formula	space group	case	functional	computed band gap [eV]	experimental value
vacancy-ordered double perovskite Cs2TeCl6	-	-	GGA-PBEsol	2.58	optical gap 2.51 eV (powder, optical absorption edge)
V4InC2As	P-6m2, No. 187	-	HSE	0.00	-
Ag2SnF6	P42/mnm	-	HSE	3.24	-
calcium silver plutonium oxide Ca2AgPuO6	C2/m, No. 12	-	HSE	1.63	-
indium aluminum selenide InAlSe3	Cmc21, No. 36	-	HSE	2.00	-
Ag2HgI4	I-42m	(101) surface, 5.7 Å film	GGA-PBEsol	1.95	Ag2HgI4 (I-4): band gap 2.45 eV (nanostructure, diffuse reflectance)
intermetallic Mn2Pd3Al	P4mm, No. 99	spin-restricted	MS-PBEl	0.00	-
intermetallic MoNi3	P63/mmc, No. 194	-	vdW-DF-cx	0.00	-
brownmillerite-type Ca2MnGaO5	Ima2, No. 46	-	r²SCAN	0.00	-
AgCTeO3F3	R-3	-	HSE	1.94	-
platinum bismuth telluride Pt2Bi2Te	P21/m, No. 11	-	HSE	0.00	-
tetragonal BaTiO3	-	-	r2SCANh	3.08	band gap 3.25 eV
thallium manganese actinium bromide TlMnAcBr6	P-31c, No. 163	-	r2SCAN+U+rVV10	3.92	-
aluminum indium selenide Al5In3Se8	Cm, No. 8	-	HSE06+D3	1.99	-
manganese germanide Mn5Ge	P-62m, No. 189	-	r2SCAN+rVV10	0.00	-
strontium copper telluride SrCu2Te2	P-3m1, No. 164	-	HSE	1.75	-